Sr2P2S6 (P21/c) was studied in r2SCAN, where its frequency ω of the strongest infrared-active mode equals 576 cm⁻¹, its highest infrared intensity among the vibrational modes equals 670 km/mol, its sum of IR intensities equals 2666 km/mol and its highest infrared-active longitudinal optical mode frequency equals 626 cm⁻¹.
Li2Nb4O11 (C2/m, No. 12) was studied in r²SCAN+rVV10 (remark: has imaginary modes; without LO-TO splitting), where its ω_max(Γ) equals 962 cm⁻¹.
Within r2SCAN, the (101) surface of ZrVSi (P4/nmm) (ending in half a plane of Si over V) is found to have a surface relaxation Δz of the outer Si atoms (relative to the slab center, outward positive) of -0.12 Å.
Au4P10Sn (R3m, No. 160) was studied in r²SCAN + SOC (remark: The undoped crystal's own electrons and holes change the coefficient by 10 μV/K or more up to 10²⁰ per cm³ at 300 K, up to 10²⁰ at 600 K and up to 10²¹ at 900 K, and the second set's often at heavier doping and lower temperature too. Those values, of which some even have their sign reversed, hang on the overlap, and on giving electrons and holes the same relaxation time. r2SCAN can close a real gap. HSE06 gives these bands no gap), where its undoped thermopower at 300 K with ∇T along a equals 7 uV/K, its undoped thermopower at 600 K with ∇T along a equals 6 uV/K, its undoped thermopower at 900 K with ∇T along a equals -4 uV/K, its undoped c-axis Seebeck coefficient at 300 K equals -15 uV/K, its undoped c-axis Seebeck coefficient at 600 K equals -32 uV/K and its undoped c-axis Seebeck coefficient at 900 K equals -50 uV/K.
ZrTi2NbN4 (P4/mmm) was studied in HSE06, where its theoretical energy gap equals 0.00 eV.
Within r2SCAN, Fe3Pt (Fm-3m, No. 225) is found to have an average Fe Bader charge of 0.43 e and an average Pt Bader charge of -1.30 e.
Ag13Ga7IIn7O28 (P3, No. 143) was studied in r²SCANh, where its average volume per atom equals 13.4 Å³/atom.
C4H10N4O2 (P-1, No. 2) (P = 1 GPa) was studied in r²SCAN+rVV10 (remark: doubtful: the cells may differ in a second way, such as a distortion that only some of them made, so their differences needn't come from the stated change), where its hole conductivity effective mass (directional harmonic mean) equals 5.316 m0.
CuPS3Tl (P2_1/c, No. 14) was studied in r²SCAN shifted to the HSE06 gap, where its direct-transition absorption onset at α = 1 × 10⁴ cm⁻¹ equals 3.23 eV, its theoretical offset of the absorption onset above the band gap equals 0.19 eV, its direct-transition absorption onset at α = 10 × 10⁴ cm⁻¹ equals 3.56 eV, its direct absorption coefficient at 589 nm equals 0.00 per μm and its maximum theoretical PV efficiency for a 0.5-micrometer-thick absorber (direct absorption only) equals 2.5 %.
L12-ordered Au3Cu was studied in rev-vdW-DF2, where its average volume per atom equals 16.2 Å³/atom. In experiments on it, the volume is 15.58 Å³/atom (diffraction).
Within r2SCAN, Ge2SnSr5 (I4/mcm, No. 140) is found to have a stiffness coefficient c11 of 64.1 GPa, a stiffness coefficient c12 of 20.5 GPa, a stiffness coefficient c13 of 19.4 GPa, a stiffness coefficient c33 of 49.5 GPa, a stiffness coefficient c44 of 26.1 GPa and a stiffness coefficient c66 of 34.1 GPa.
a (10-10)-oriented Cu5Mg surface (R32, No. 155) (d_slab = 3.9 Å) was studied in PBEsol, where its γ_surf equals 1.61 J m⁻².
Pb2AlNbO6 (Fm-3m) was studied in PBEsol, where its average volume per atom equals 12.0 Å³/atom.
Within r2SCAN, CF2La4N (P2/m, No. 10) is found to have a ρλ figure of merit along the worst transport axis of 29.5 ×10⁻¹⁶ Ω m².
Within r2SCAN, LaSbF8 (P21/m) is found to have a Raman shift of the strongest line of 636 cm⁻¹, an integrated intensity of the strongest Raman line as a percentage of the total of 40, a Raman efficiency of the strongest peak of 58 ×10⁻⁹ per cm per sr, a summed Raman efficiency ΣS_i (all peaks) of 150 ×10⁻⁹ per cm per sr and an average ion-clamped dielectric constant of 2.19.
Within SevenNet-0 (machine-learned potential), Al2SSe2 (I4_1md, No. 109) (uniaxially strained by -2.4% along [110]) is found to have a strain energy of 0.565 meV atom⁻¹ and a longitudinal stress in uniaxial tension (+) or compression (−) of -0.264 GPa.